Formula; Space group; System; Theory; Remark; Result; lab value
InOF; Pbcm; -; DFT (r2SCAN); -; "Vzz at the In nucleus 8.70 ×10²¹ V/m²; EFG asymmetry parameter η at the In site 0.81; modulus of the indium nuclear quadrupole coupling e²Qq/h 162 MHz; highest In NQR frequency 25.6 MHz; Vzz at the O nucleus -1.54 ×10²¹ V/m²; EFG asymmetry parameter η at the O site 0.91"; -
monoclinic C12H13N3O4; Cc; -; r2SCAN+rVV10; -; formation energy -0.20 eV per atom; -
CrGeSbO6; P42nm; -; r2SCAN+U; -; "rms vibrational amplitude of chromium along a single axis at T = 0 K 0.034 Å; rms vibrational amplitude of germanium along a single axis at T = 0 K 0.032 Å; rms vibrational amplitude of antimony along a single axis at T = 0 K 0.027 Å; rms vibrational amplitude of oxygen along a single axis at T = 0 K 0.050 Å"; -
monoclinic Ge2SSe3; Cm; Te atom occupying a Se lattice site (TeSe) (site 3 of 3), Te doping level: 5.56%; r2SCAN+D3(BJ); -; "a-axis lattice constant 11.04 Å; unit cell dimension b 6.079 Å; lattice constant c 6.203 Å; mean dopant-site bond length (CN = 2) 2.571 Å; relative change in mean atomic volume 1.238 %"; -
Pd5Mn; Cmmm; -; DFT (r2SCAN); -; "density of states N(E) averaged over approximately EF ± 0.2 eV 0.755 states/eV per atom; spin polarisation in the vicinity of the Fermi level -24.12 %; largest on-site spin moment 4.156 μB"; -
P3121 GeO2(10-10) on P63/mmc InGaO3(0001); -; -; r2SCAN+rVV10; -; "shortest interatomic distance across the interface 1.73 Å; interfacial dipole shift 1.89 eV"; -
hexagonal Ti2Si (10-10); P63/mmc; 3.8 Å thick film; DFT (r2SCAN); -; specific surface energy 2.33 J/m^2; -
monoclinic V2O5(001) with a cubic BeSe(111)A overlayer; -; -; r2SCAN+rVV10; -; shortest interatomic distance across the interface 1.54 Å; -
NdFeO3; Pnma; on the r2SCAN+U structure; HISS; 4f levels left out; computed direct band gap 4.61 eV; optical gap = 2.06 eV (orthorhombic)
θ-aluminium oxide; -; F-F pair (FO–FO); hybrid DFT (HSE06); -; "net spin magnetic moment ms at defect charge +2 0 μB; net spin magnetic moment ms at defect charge 0 0 μB; net spin magnetic moment ms at defect charge -1 1 μB; net spin magnetic moment ms at defect charge -2 0 μB"; -
Ni2RuZn; P4/mmm; -; DFT (r2SCAN); -; bulk resistivity times mean free path along the axis where the product is largest 22.2 ×10⁻¹⁶ Ω m²; -
CsPO2N2H4; P43212; -; DFT (r2SCAN); -; "piezoelectric stress coefficient e33 maximized over crystal orientation 0.00 C m⁻²; largest longitudinal piezoelectric charge coefficient 0.0 pC/N; max. shear d coefficient 2.7 pC/N; hydrostatic d coefficient magnitude 0.0 pC/N; largest longitudinal open-circuit electric field per unit uniaxial stress 0.0 mV m/N; max. coupling kt² 0.0 %"; -
YPd14Bi; P4/mmm; -; DFT (r2SCAN); -; formation energy -0.27 eV per atom; -
pyrochlore Sc2Si2O7; Fd-3m; interstitial O; r2SCAN with HSE06 band edges; further charges may be stable; "number of unpaired electrons (q = 0) 0.00; number of unpaired electrons (q = -1) 1; number of unpaired electrons (q = -2) 0.00"; -
rhombohedral K3MnCrO8; R3m; native Mn interstitial (Mn_{i}), Δμ from equilibrium with the host's decomposition products; r2SCAN with HSE06 band edges; further charges may be stable; "formation energy in the +3 charge state with the Fermi level at the valence band maximum 1.93 eV; formation energy in the +1 charge state with the Fermi level at the valence band maximum 1.96 eV"; -
rock-salt calcium monoselenide; -; H interstitial (H_{i}), at the allowed chemical potentials that minimize its formation energy; r2SCAN+rVV10 with HSE06 band edges; -; formation energy for EF in the middle of the band gap 2.25 eV; -
trigonal LiMn2ZrSe6; P-3m1; -; r2SCAN+rVV10; -; DOS at the Fermi level 0.22 per eV per atom; -
rhombohedral KLuTe2; R-3m; -; r2SCAN shifted to the HSE06 gap+SOC; -; "computed absorption onset energy minus bandgap 1.14 eV; threshold energy for direct absorption of 10 per micrometer 2.98 eV; linear absorption coefficient (direct transitions, 589 nm) 0.00 per μm; ideal PCE at 0.5 μm absorber thickness (direct transitions only) 3.7 %"; -
rhombohedral Zr3TaC2N2; R-3m; -; DFT (r2SCAN); -; "4d-projected local density of states at the Fermi level per eV per zirconium atom 0.43; 5d-projected local density of states at the Fermi level per eV per tantalum atom 0.45; 2p-projected local density of states at the Fermi level per eV per carbon atom 0.13; 2p-projected local density of states at the Fermi level per eV per nitrogen atom 0.12"; -
DyNi2P2; I4/mmm; -; DFT (r2SCAN); -; "plasma energy 4.31 eV; Fermi velocity vF (rms) 5.61 ×10⁵ m/s; bulk resistivity × electron mean free path 15.3 ×10⁻¹⁶ Ω m²; minimum plasma energy ħω_p 4.09 eV; largest intraband plasma frequency 4.72 eV; ρ × λ (best axis) 12.6 ×10⁻¹⁶ Ω m²"; -
Li3HoBiSb; P3m1; -; DFT (r2SCAN); -; formation energy -0.88 eV per atom; -
orthorhombic Au4InSn5; Immm; -; DFT (r2SCAN); -; bulk resistivity times mean free path along the axis where the product is largest 20.5 ×10⁻¹⁶ Ω m²; -
orthorhombic BaAgAuS2; Cmme; -; DFT (r2SCAN); -; "K/G 3.02; longitudinal acoustic velocity 3.37 km/s; transverse acoustic velocity 1.61 km/s; vm 1.82 km/s; Debye temperature 189 K; minimum phonon thermal conductivity 0.45 W/mK"; -
tetragonal Cs2CdGeTe4 (100); I-42m; 13.5 Å thick film; r2SCAN+D3(BJ); -; surface IP 5.28 eV; -
MgTaBiO6; P42/mnm; substitutionally disordered alloy; DFT (r2SCAN); -; "mean first-shell distance R for Ta–O pairs 1.99 Å; mean first-shell distance R for Bi–O pairs 2.10 Å"; -
tetragonal Ag2HgSiS4; I-42m; -; r2SCAN+SOC; The undoped crystal's own electrons and holes change the coefficient by 10 μV/K or more up to 10¹⁹ per cm³ at 900 K, and the second set's often at heavier doping and lower temperature too. Those values hang on the gap, and on giving electrons and holes the same relaxation time. r2SCAN usually makes a gap too narrow. HSE06 gives these bands a gap of 1.53 eV; "Sa (undoped, 600 K) -402 uV/K; Sa (undoped, 900 K) -295 uV/K; intrinsic Seebeck coefficient along the c axis at 600 K -682 uV/K; intrinsic Seebeck coefficient along the c axis at 900 K -430 uV/K"; -
tetragonal AgCu2MnSe4; I-42m; -; DFT (r2SCAN); -; "nearest-neighbour Cu–Se distance 2.38 Å; nearest-neighbour Mn–Se distance 2.40 Å; nearest-neighbour Ag–Se distance 2.61 Å"; -
triclinic C22H16N2O12; P-1; -; hybrid DFT (HSE06); -; computed band gap 4.25 eV; -
rhombohedral NbSeS; R3m; -; hybrid DFT (HSE06); -; computed band gap of the monolayer 0.72 eV; -
trigonal lithium hexafluorotitanate; P-31m; -; optB86b-vdW; -; atomic volume 10.3 Å³/atom; Li2TiF6 (P42/mnm): volume = 10.64 Å³/atom (diffraction)
monoclinic copper metagermanate; P21/c; calculated at 300 K; DFT (r2SCAN); -; "lattice component of thermal conductivity (κl) 12 W/mK; κ_lat without phonon-isotope scattering 12 W/mK; lattice thermal conductivity of a polycrystal with 100 nm grains 7.6 W/mK; lattice heat diffusivity 4.1 mm²/s; CV 2.98 MJ/(m³ K); heat-capacity-weighted anharmonic phonon linewidth as a percentage of frequency 1.1"; -
cubic Ni6SiO8; Fm-3m; -; DFT (r2SCAN); -; atomic volume 9.4 Å³/atom; -